Calculated properties

YIrSn$_{2}$ (Cmcm); r²SCAN; elastic constant C$_{44}$ 26.6 GPa; elastic constant C$_{55}$ 74.2 GPa; elastic constant C$_{66}$ 37.2 GPa
FeAl6Si2 (P-62m); r2SCAN+DMFT at 600 K with a fixed double counting; DMFT magnetic-ion character of the band-edge states (lesser of the two edge values, 0 if there is no gap or a broad band defines it) 0.00 %; mean persistent Fe moment (DMFT) 0.24 μB
InGaN$_{2}$ (P$\bar{3}$m1); HSE; calculated band-gap energy 1.55 eV; vs experiment: In0.5Ga0.5N (alloy, wurtzite, P63mc): band gap 1.75 eV (film, 295 K, optical absorption)
ZnBi$_{2}$TiO$_{6}$ (R3); SevenNet-0 (machine-learned potential); lowest optical phonon frequency at Γ (imaginary shown as negative) 80.40 cm⁻¹